DFT results

formula & space group & case & experiment & theory & remark & result \\
\hline
CoSi$_{2}$ (cobalt disilicide) & I4/mcm & - & CoSi2 (Fm-3m): Sommerfeld coefficient 3.69 mJ/(mol K²) (low-temperature specific heat) & PBEsol+DMFT & - & electronic heat capacity coefficient γ 2.934 mJ/(mol K²) \\
HfLa$_{2}$Se$_{5}$ & Pnma & - & - & r2SCAN & - & vibrational entropy (50 K) 40.8 J/(mol K); vibrational entropy (100 K) 121.6 J/(mol K); vibrational entropy (200 K) 239.2 J/(mol K); vibrational entropy (298 K) 314.4 J/(mol K); vibrational entropy (600 K) 451.2 J/(mol K); vibrational entropy (1000 K) 552.8 J/(mol K) \\
Ge (germanium) & P4$_{2}$/mnm & - & Ge (Fd-3m): heat capacity 23.4 J/(mol K) (293 K, listed as c_v), standard entropy 31.09 J/(mol K) (298.15 K, evaluated compilation); Ge (diamond (A4), Fd-3m): linear thermal expansion coefficient 6 10⁻⁶/K (mean value); Ge (diamond, Fd-3m): Grüneisen parameter 0.77 & r2SCAN & - & lowest optical phonon at the zone centre (negative if imaginary) 52.98 cm⁻¹; mean linear thermal expansion coefficient at 300 K 5.876 10⁻⁶/K; mean Grüneisen parameter at 300 K 0.710; heat capacity at constant pressure at 300 K 23.19 J/(mol K); entropy at 298.15 K 32.05 J/(mol K) \\
CoHfGe$_{2}$ & P4/nmm & - & - & r2SCAN+DMFT at 600 K with a fixed double counting & - & magnetic ions' share of the states at the poorer edge of the gap by DMFT, taken as 0 if there is no gap or a wide band sets it 0.00 %; electronic heat capacity coefficient by DMFT 6.60 mJ/(mol K²) \\
Ga$_{2}$AuPtSr & P4/nmm & - & - & r2SCAN & - & energy above hull 0.0 meV/atom; cohesive energy 4.12 eV/atom; states at Fermi level 0.44 per eV per atom; unenhanced Sommerfeld coefficient 5.25 mJ/(mol K²); density 9.98 g/cm³; formation energy with spin-orbit coupling -0.796 eV/atom \\
Cs4CaMg3F12 & R-3m & - & - & r2SCAN & - & vibrational entropy (50 K) 66 J/(mol K); vibrational entropy (100 K) 192 J/(mol K); vibrational entropy (200 K) 416 J/(mol K); vibrational entropy (298 K) 582 J/(mol K); vibrational entropy (600 K) 906 J/(mol K); vibrational entropy (1000 K) 1156 J/(mol K) \\
BiSn$_{3}$Rh$_{4}$ & Pm & - & - & r2SCAN & - & energy above hull 2 meV/atom; cohesive energy 4.65 eV/atom; states at Fermi level 0.43 per eV per atom; unenhanced Sommerfeld coefficient 8.16 mJ/(mol K²); density 10.57 g/cm³; formation energy with spin-orbit coupling -0.395 eV/atom \\
Bi$_{5}$MnPr$_{3}$ & P6$_{3}$/mcm & - & - & r2SCAN+rVV10 & - & energy above hull 69 meV/atom; states at Fermi level 0.37 per eV per atom; unenhanced Sommerfeld coefficient 7.92 mJ/(mol K²); density 9.64 g/cm³; net moment without 4f moments 3.89 μB per formula unit; formation energy with spin-orbit coupling -0.765 eV/atom \\
3R-NbS2 & R3m & - & NbS2 (phase not stated): Sommerfeld coefficient 10.71 mJ/(mol K²) & PBEsol+DMFT & - & electronic heat capacity coefficient γ 7.413 mJ/(mol K²) \\
MgLa$_{3}$Ba$_{3}$Te$_{8}$ & R$\bar{3}$m & - & - & r2SCAN+rVV10 & - & energy above hull 82 meV/atom; cohesive energy 4.53 eV/atom; states at Fermi level 0.27 per eV per atom; unenhanced Sommerfeld coefficient 9.8 mJ/(mol K²); density 5.26 g/cm³; formation energy with spin-orbit coupling -1.775 eV/atom \\
SnRh$_{7}$ & Fm$\bar{3}$m & - & - & PBEsol+DMFT & - & electronic heat capacity coefficient γ 24.816 mJ/(mol K²) \\
Pb7SnTe8 & Fm-3m & - & - & r2SCAN+rVV10 & - & isochoric heat capacity (50 K) 285 J/(mol K); isochoric heat capacity (100 K) 363 J/(mol K); isochoric heat capacity (200 K) 390 J/(mol K); isochoric heat capacity (298 K) 395 J/(mol K); isochoric heat capacity (600 K) 398 J/(mol K); isochoric heat capacity (1000 K) 398 J/(mol K) \\
Te$_{0.67}$Si$_{0.33}$ glass & - & - & - & r2SCAN+rVV10 & a learned potential made the glass & vibrational entropy at 300 K 4.96 k_B per atom; zero-point energy 31.0 meV/atom \\
TiSiN$_{2}$O & Cc & - & - & r2SCAN & - & lowest optical phonon at the zone centre (negative if imaginary) 150.5 cm⁻¹; mean linear thermal expansion coefficient at 300 K -1.611 10⁻⁶/K; mean Grüneisen parameter at 300 K -0.285; heat capacity at constant pressure at 300 K 78.20 J/(mol K); entropy at 298.15 K 68.10 J/(mol K) \\
rock-salt strontium monosulfide (SrS) & - & - & standard entropy 68.2 J/(mol K) (cubic, 298 K) & r2SCAN+rVV10 & - & vibrational entropy (50 K) 6.0 J/(mol K); vibrational entropy (100 K) 21.8 J/(mol K); vibrational entropy (200 K) 48.6 J/(mol K); vibrational entropy (298 K) 67.0 J/(mol K); vibrational entropy (600 K) 100.8 J/(mol K); vibrational entropy (1000 K) 126.0 J/(mol K) \\
RhMnP & P$\bar{6}$2m & - & - & r2SCAN & - & vibrational entropy (50 K) 6.3 J/(mol K); vibrational entropy (100 K) 25.2 J/(mol K); vibrational entropy (200 K) 60.9 J/(mol K); vibrational entropy (298 K) 87.0 J/(mol K); vibrational entropy (600 K) 136.5 J/(mol K); vibrational entropy (1000 K) 174.3 J/(mol K) \\
PdRhMgSb & F$\bar{4}$3m & - & - & r2SCAN & - & energy above hull 109 meV/atom; cohesive energy 3.97 eV/atom; states at Fermi level 0.60 per eV per atom; unenhanced Sommerfeld coefficient 5.68 mJ/(mol K²); density 9.03 g/cm³; formation energy with spin-orbit coupling -0.514 eV/atom \\
CoAgAl2 & Fm-3m & (110) surface, 4.2 Å film & - & PBEsol+DMFT & - & electronic heat capacity coefficient γ 10.892 mJ/(mol K²) \\
Au4Sn3Bi & Cmmm & - & - & r2SCAN & - & energy above hull 44 meV/atom; cohesive energy 3.28 eV/atom; states at Fermi level 0.44 per eV per atom; unenhanced Sommerfeld coefficient 8.32 mJ/(mol K²); density 11.88 g/cm³; formation energy with spin-orbit coupling -0.040 eV/atom \\
Sn$_{8}$Co$_{3}$Fe & P422 & - & - & PBEsol+DMFT & - & electronic heat capacity coefficient γ 25.48 mJ/(mol K²) \\
ZnCu$_{3}$Si & R$\bar{3}$m & - & - & r2SCAN & - & energy above hull 77 meV/atom; cohesive energy 3.58 eV/atom; states at Fermi level 0.25 per eV per atom; unenhanced Sommerfeld coefficient 2.95 mJ/(mol K²); density 7.10 g/cm³ \\
Ga$_{2}$SrSe$_{2}$S$_{2}$ & Cccm & - & - & r2SCAN+rVV10 & - & vibrational entropy (50 K) 29.4 J/(mol K); vibrational entropy (100 K) 84.7 J/(mol K); vibrational entropy (200 K) 174.3 J/(mol K); vibrational entropy (298 K) 236.6 J/(mol K); vibrational entropy (600 K) 353.5 J/(mol K); vibrational entropy (1000 K) 441.7 J/(mol K) \\
Al$_{2}$PdLi & Fm$\bar{3}$m & - & - & r2SCAN & - & energy above hull 0.0 meV/atom; cohesive energy 3.87 eV/atom; states at Fermi level 0.22 per eV per atom; unenhanced Sommerfeld coefficient 2.04 mJ/(mol K²); density 4.99 g/cm³ \\
InZnZrSc & Pmmm & - & - & r2SCAN & - & energy above hull 48 meV/atom; cohesive energy 3.79 eV/atom; states at Fermi level 0.43 per eV per atom; unenhanced Sommerfeld coefficient 4.00 mJ/(mol K²); density 6.45 g/cm³ \\